Computed values

We ran HSE06 hybrid DFT on a chemically disordered alloy of Ag0.875Cu0.125AlSe2 in I-42d, No. 122 and found that its calculated VBM–CBM gap is 2.24 eV. When Na3US4 in P2/c, No. 13 is calculated with HSE06 hybrid DFT, the calculated VBM–CBM gap is 2.52 eV. When hexagonal FeGe in P6/mmm is calculated with HSE06 hybrid DFT, the calculated VBM–CBM gap is 0.00 eV. As measured, FeGe (P6/mmm) has a band gap of 0 eV (hexagonal kagome (CoSn type), metallic, no gap). When Rb2ZrBr6 in Fm-3m, No. 225 is calculated with evGW0@r²SCAN, the calculated VBM–CBM gap is 5.53 eV.